Simulation summary

compound	symmetry	system	experiment	functional	remark	result
magnesia	-	temperature: 300	thermal conductivity 53 W/(m K) (300 K, time-domain thermoreflectance)	Boltzmann equation in r2SCAN	-	orientation-averaged phonon thermal conductivity at 300 K from r²SCAN Boltzmann transport calculations 58.16 W/m-K; minimum over directions of the r2SCAN lattice thermal conductivity (LTC) at 300 K 58.2 W/m-K; lattice thermal conductivity anisotropy ratio κ_max/κ_min at 300 K (BTE, r2SCAN) 1.00; mean relative phonon linewidth at 300 K (BTE, r2SCAN) 0.72 %; proportion of κL due to wave-like phonon tunnelling at 300 K (Boltzmann equation, r2SCAN) 0.40 %
40.2In2O3–34.6Ga2O3–12.1Al2O3–13.1ZnO glass (mol%)	-	-	-	r2SCAN+rVV10	a learned potential made the glass; this method failed its lab check; its conductivities tend to be low	thermal conductivity at 100 K from Allen-Feldman theory 0.432 W/m-K; thermal conductivity at 150 K from Allen-Feldman theory 0.571 W/m-K; thermal conductivity at 200 K from Allen-Feldman theory 0.667 W/m-K; thermal conductivity at 250 K from Allen-Feldman theory 0.733 W/m-K; thermal conductivity at 400 K from Allen-Feldman theory 0.838 W/m-K; thermal conductivity at 500 K from Allen-Feldman theory 0.870 W/m-K
Ba4B2ON4	Cmce	Ba vacancy, site 8f at 0 0.19 0.31	-	r2SCAN with HSE06 band edges	-	N_unpaired (q = +4) 0.00; N_unpaired (q = +3) 1; N_unpaired (q = +1) 1; N_unpaired (q = 0) 0.00; N_unpaired (q = -2) 0.00
YMg4Cu2	Cmmm, No. 65	-	-	r2SCAN	-	width of the hyperbolic frequency range 0.00 eV; mean ε2 over 800–2500 nm (interband only, no Drude term) 30
R-3m RbTbS2(0001) on Cmc21 Cs2S3(110)	-	-	-	r2SCAN+rVV10 with HSE06 band edges	4f levels left out	VBO (film relative to the substrate) 0.449 eV; CBO (film relative to the substrate) 1.16 eV
FrCuInF6	Imma, No. 74	-	-	r2SCAN	-	magnetic moment per atom 0.00 μB per atom
TaFe4Ir	F-43m, No. 216	-	-	r2SCAN	-	bare plasma frequency ωpl 2.94 eV; √⟨v_F²⟩ 1.99 ×10⁵ m/s; resistivity–mean free path product (ρλ) 15.2 ×10⁻¹⁶ Ω m²; spin polarisation of the current 58 %
Fe4Pd15Te	P4/mmm, No. 123	-	-	r2SCAN	-	magnetic polarization J 0.71 T; degree of spin polarisation at the Fermi energy -57 %
amorphous silicon-oxygen-hydrogen (78 at.% Si, 10 at.% O and 12 at.% H, mass density 2.380 g cm⁻³)	-	-	-	r2SCAN+rVV10	a learned potential made the glass	specific heat capacity in the harmonic approximation at 100 K 0.300 J/(g K); specific heat capacity in the harmonic approximation at 150 K 0.465 J/(g K); specific heat capacity in the harmonic approximation at 200 K 0.596 J/(g K); specific heat capacity in the harmonic approximation at 250 K 0.692 J/(g K); specific heat capacity in the harmonic approximation at 300 K 0.762 J/(g K); specific heat capacity in the harmonic approximation at 400 K 0.851 J/(g K)
ordered Sn0.75Ge0.25O2	P-4m2, No. 115	(110) in-plane biaxial strain of +1%	-	PBEsol	-	lowest ω_opt(Γ) (< 0 if imaginary) 53.73 cm^-1; mean high-frequency relative permittivity 4.325; direction-averaged n(0) 2.080
BaSn2Te4	I422, No. 97	-	-	r2SCAN+rVV10	-	calculated energy gap 0.00 eV
Mo2RuB2	Pnnm, No. 58	isolated Sc solute atom	-	r2SCAN	it replaces Mo	enthalpy of solution at saturation 0.75 eV; volume change ΔV 2.8 Å³ per solute atom
wurtz-kesterite Li2CoSnS4	-	Ni_Li (site 2 of 2), on 1 of 8 sublattice sites	-	PET-OMat-S (machine-learned potential)	-	ΔE_sub 2.14 eV
NaFeZr2F11	C2/m, No. 12	-	-	r2SCAN+U	-	occupation n_3d per Fe atom 6.1; normalized first moment of the occupied Fe 3d projected density of states about the VBM -3.25 eV; occupation n_4d per Zr atom 1.5; normalized first moment of the occupied Zr 4d projected density of states about the VBM -6.44 eV; occupation n_2p per F atom 5.6; normalized first moment of the occupied F 2p projected density of states about the VBM -5.30 eV
YHfAl4	F-43m	-	-	r2SCAN	-	rigidity modulus 85.6 GPa; elastic modulus (E) 202 GPa; Poisson's ratio 0.18; volumetric mass density 5.59 g/cc; bulk modulus B 105 GPa; universal anisotropic index 0.04
RbSr4(BO3)3	Ama2, No. 40	-	-	r2SCAN	-	gravimetric heat capacity at constant volume (298 K) 0.491 J/(g K)